* CrSi2 (Fddd): r2SCAN meta-GGA CV,m at 50 K 2.7 J/(mol K), CV,m at 100 K 18.6 J/(mol K), CV,m at 200 K 48.0 J/(mol K), CV,m at 298 K 60.6 J/(mol K), CV,m at 600 K 70.8 J/(mol K), CV,m at 1000 K 73.5 J/(mol K) [experiment: CrSi2 (P6222): heat capacity 63.73 J/(mol K) (300 K)]
* antiperovskite Mn4N (Pm-3m): r2SCAN meta-GGA CV,m at 50 K 20.5 J/(mol K), CV,m at 100 K 59.5 J/(mol K), CV,m at 200 K 93.0 J/(mol K), CV,m at 298 K 106.5 J/(mol K), CV,m at 600 K 119.5 J/(mol K), CV,m at 1000 K 122.5 J/(mol K) [experiment: heat capacity 30.26 cal/(mol K) (293 K)]
* CrSbS₄ (C2/m, monoclinic): r2SCAN+rVV10 CV,m at 50 K 22.8 J/(mol K), CV,m at 100 K 66.0 J/(mol K), CV,m at 200 K 116.4 J/(mol K), CV,m at 298 K 133.2 J/(mol K), CV,m at 600 K 145.2 J/(mol K), CV,m at 1000 K 148.2 J/(mol K)
* GGG (Gd₃Ga₅O₁₂): r2SCAN meta-GGA CV,m at 50 K 54 J/(mol K), CV,m at 100 K 154 J/(mol K), CV,m at 200 K 304 J/(mol K), CV,m at 298 K 384 J/(mol K), CV,m at 600 K 464 J/(mol K), CV,m at 1000 K 486 J/(mol K) [experiment: heat capacity 384 J/(mol K) (garnet, single crystal)]
* In₂S₃ (R3̄, rhombohedral): r2SCAN meta-GGA CV,m at 50 K 34.5 J/(mol K), CV,m at 100 K 73.0 J/(mol K), CV,m at 200 K 105.5 J/(mol K), CV,m at 298 K 115.5 J/(mol K), CV,m at 600 K 122.5 J/(mol K), CV,m at 1000 K 124.0 J/(mol K) [experiment: In2S3 (I41/amd): heat capacity 118 J/(mol K) (298.15 K, evaluated compilation)]
* Cu3Zn(OH)6Cl2 (R-3m): r2SCAN meta-GGA CV,m at 50 K 54 J/(mol K), CV,m at 100 K 128 J/(mol K), CV,m at 200 K 223 J/(mol K), CV,m at 298 K 281 J/(mol K), CV,m at 600 K 356 J/(mol K), CV,m at 1000 K 391 J/(mol K)
* HfZr3O8 (I-42m): r2SCAN meta-GGA CV,m at 50 K 34 J/(mol K), CV,m at 100 K 91 J/(mol K), CV,m at 200 K 178 J/(mol K), CV,m at 298 K 227 J/(mol K), CV,m at 600 K 276 J/(mol K), CV,m at 1000 K 290 J/(mol K)
* EuCu₂Ge₂ (I4/mmm, tetragonal): r2SCAN meta-GGA CV,m at 50 K 45.5 J/(mol K), CV,m at 100 K 88.5 J/(mol K), CV,m at 200 K 113.5 J/(mol K), CV,m at 298 K 119.5 J/(mol K), CV,m at 600 K 123.5 J/(mol K), CV,m at 1000 K 124.0 J/(mol K)
* SrSnF6 (R-3): r2SCAN meta-GGA CV,m at 50 K 54.4 J/(mol K), CV,m at 100 K 101.6 J/(mol K), CV,m at 200 K 148.8 J/(mol K), CV,m at 298 K 170.4 J/(mol K), CV,m at 600 K 191.2 J/(mol K), CV,m at 1000 K 196.0 J/(mol K)
* MgMn₂O₄ (Imma, orthorhombic): r2SCAN+U CV,m at 50 K 9.8 J/(mol K), CV,m at 100 K 37.8 J/(mol K), CV,m at 200 K 95.9 J/(mol K), CV,m at 298 K 128.8 J/(mol K), CV,m at 600 K 161.0 J/(mol K), CV,m at 1000 K 169.4 J/(mol K)
* C₁₂H₁₆AgBF₄N₄O₂ (P4̄, tetragonal): r2SCAN+rVV10 CV,m at 50 K 132 J/(mol K), CV,m at 100 K 228 J/(mol K), CV,m at 200 K 340 J/(mol K), CV,m at 298 K 428 J/(mol K), CV,m at 600 K 640 J/(mol K), CV,m at 1000 K 788 J/(mol K)
* Zr₃Pd₃Sb₄ (I4̄3d, cubic): r2SCAN meta-GGA CV,m at 50 K 94 J/(mol K), CV,m at 100 K 182 J/(mol K), CV,m at 200 K 229 J/(mol K), CV,m at 298 K 240 J/(mol K), CV,m at 600 K 247 J/(mol K), CV,m at 1000 K 249 J/(mol K)
* Cu2ZnMnTe4 (I-42m): r2SCAN+rVV10 CV,m at 50 K 87.2 J/(mol K), CV,m at 100 K 148.8 J/(mol K), CV,m at 200 K 184.0 J/(mol K), CV,m at 298 K 192.0 J/(mol K), CV,m at 600 K 197.6 J/(mol K), CV,m at 1000 K 199.2 J/(mol K)
* Zn₂(SeO₃)F₂ (Pnma, orthorhombic): r2SCAN meta-GGA CV,m at 50 K 28.0 J/(mol K), CV,m at 100 K 77.6 J/(mol K), CV,m at 200 K 135.2 J/(mol K), CV,m at 298 K 160.8 J/(mol K), CV,m at 600 K 187.2 J/(mol K), CV,m at 1000 K 195.2 J/(mol K)
* SrVO₃ (I4/mcm, tetragonal): r2SCAN+U CV,m at 50 K 15.0 J/(mol K), CV,m at 100 K 43.5 J/(mol K), CV,m at 200 K 81.5 J/(mol K), CV,m at 298 K 100.0 J/(mol K), CV,m at 600 K 117.5 J/(mol K), CV,m at 1000 K 122.0 J/(mol K)
* Sr6CaSn(BO3)6 (R-3): r2SCAN meta-GGA CV,m at 50 K 99 J/(mol K), CV,m at 100 K 262 J/(mol K), CV,m at 200 K 442 J/(mol K), CV,m at 298 K 544 J/(mol K), CV,m at 600 K 691 J/(mol K), CV,m at 1000 K 752 J/(mol K)
* CrRhAs (P6̄2m, hexagonal): r2SCAN meta-GGA CV,m at 50 K 19.5 J/(mol K), CV,m at 100 K 46.8 J/(mol K), CV,m at 200 K 65.4 J/(mol K), CV,m at 298 K 70.2 J/(mol K), CV,m at 600 K 73.8 J/(mol K), CV,m at 1000 K 74.4 J/(mol K)
* Ni₃P (I4̄, tetragonal): r2SCAN meta-GGA CV,m at 50 K 16.4 J/(mol K), CV,m at 100 K 48.0 J/(mol K), CV,m at 200 K 78.8 J/(mol K), CV,m at 298 K 89.2 J/(mol K), CV,m at 600 K 96.8 J/(mol K), CV,m at 1000 K 98.8 J/(mol K) [experiment: heat capacity 87.79 J/(mol K) (298 K)]
* SrMg₂Au (Cmcm, orthorhombic): r2SCAN meta-GGA CV,m at 50 K 40.8 J/(mol K), CV,m at 100 K 72.0 J/(mol K), CV,m at 200 K 90.8 J/(mol K), CV,m at 298 K 95.6 J/(mol K), CV,m at 600 K 98.8 J/(mol K), CV,m at 1000 K 99.2 J/(mol K)
* α-Sm₂S₃: r2SCAN meta-GGA CV,m at 50 K 32.0 J/(mol K), CV,m at 100 K 73.0 J/(mol K), CV,m at 200 K 106.5 J/(mol K), CV,m at 298 K 116.0 J/(mol K), CV,m at 600 K 122.5 J/(mol K), CV,m at 1000 K 124.0 J/(mol K)
* CaPd2P2 (I4/mmm): r2SCAN meta-GGA CV,m at 50 K 37.0 J/(mol K), CV,m at 100 K 75.5 J/(mol K), CV,m at 200 K 106.0 J/(mol K), CV,m at 298 K 115.5 J/(mol K), CV,m at 600 K 122.0 J/(mol K), CV,m at 1000 K 124.0 J/(mol K)
* LaRh₂B₂C (I4/mmm, tetragonal): r2SCAN meta-GGA CV,m at 50 K 25.8 J/(mol K), CV,m at 100 K 59.4 J/(mol K), CV,m at 200 K 98.4 J/(mol K), CV,m at 298 K 117.6 J/(mol K), CV,m at 600 K 138.0 J/(mol K), CV,m at 1000 K 145.2 J/(mol K)
* ordered K₁.₅Na₀.₅ThO₃ (C2/c, monoclinic): r2SCAN meta-GGA CV,m at 50 K 33.0 J/(mol K), CV,m at 100 K 75.0 J/(mol K), CV,m at 200 K 117.0 J/(mol K), CV,m at 298 K 132.6 J/(mol K), CV,m at 600 K 144.6 J/(mol K), CV,m at 1000 K 147.6 J/(mol K)
* Ho(OH)2Cl (P21/m): r2SCAN+rVV10 CV,m at 50 K 18.0 J/(mol K), CV,m at 100 K 43.8 J/(mol K), CV,m at 200 K 79.2 J/(mol K), CV,m at 298 K 99.0 J/(mol K), CV,m at 600 K 121.8 J/(mol K), CV,m at 1000 K 130.8 J/(mol K)
* HgCd₅O₆ (C2/m, monoclinic): r2SCAN meta-GGA CV,m at 50 K 73 J/(mol K), CV,m at 100 K 157 J/(mol K), CV,m at 200 K 240 J/(mol K), CV,m at 298 K 269 J/(mol K), CV,m at 600 K 290 J/(mol K), CV,m at 1000 K 296 J/(mol K)
* Rb₂CdP₂O₇ (P2₁/c, monoclinic): r2SCAN meta-GGA CV,m at 50 K 71 J/(mol K), CV,m at 100 K 121 J/(mol K), CV,m at 200 K 178 J/(mol K), CV,m at 298 K 212 J/(mol K), CV,m at 600 K 265 J/(mol K), CV,m at 1000 K 284 J/(mol K)
* ScTi₂O₅ (Cc, monoclinic): r2SCAN+U CV,m at 50 K 11.2 J/(mol K), CV,m at 100 K 47.2 J/(mol K), CV,m at 200 K 114.4 J/(mol K), CV,m at 298 K 150.4 J/(mol K), CV,m at 600 K 184.8 J/(mol K), CV,m at 1000 K 193.6 J/(mol K)
* ZnN₄H₈Cl₂ (C2/m, monoclinic): r2SCAN+rVV10 CV,m at 50 K 39 J/(mol K), CV,m at 100 K 87 J/(mol K), CV,m at 200 K 140 J/(mol K), CV,m at 298 K 170 J/(mol K), CV,m at 600 K 237 J/(mol K), CV,m at 1000 K 286 J/(mol K)
* CsIn7S9 (Pmmn): r2SCAN+rVV10 CV,m at 50 K 143 J/(mol K), CV,m at 100 K 257 J/(mol K), CV,m at 200 K 360 J/(mol K), CV,m at 298 K 393 J/(mol K), CV,m at 600 K 416 J/(mol K), CV,m at 1000 K 422 J/(mol K)
* olivine-type Ca₂GeS₄: r2SCAN+rVV10 CV,m at 50 K 37.8 J/(mol K), CV,m at 100 K 89.6 J/(mol K), CV,m at 200 K 140.0 J/(mol K), CV,m at 298 K 157.5 J/(mol K), CV,m at 600 K 170.1 J/(mol K), CV,m at 1000 K 172.9 J/(mol K)
* BaSnS₂ (Pm, monoclinic): r2SCAN+rVV10 CV,m at 50 K 38.0 J/(mol K), CV,m at 100 K 68.8 J/(mol K), CV,m at 200 K 89.2 J/(mol K), CV,m at 298 K 94.8 J/(mol K), CV,m at 600 K 98.4 J/(mol K), CV,m at 1000 K 99.2 J/(mol K)
* Th3As4 (I-43d): r2SCAN+rVV10 CV,m at 50 K 66.5 J/(mol K), CV,m at 100 K 128.8 J/(mol K), CV,m at 200 K 161.0 J/(mol K), CV,m at 298 K 168.0 J/(mol K), CV,m at 600 K 172.9 J/(mol K), CV,m at 1000 K 174.3 J/(mol K)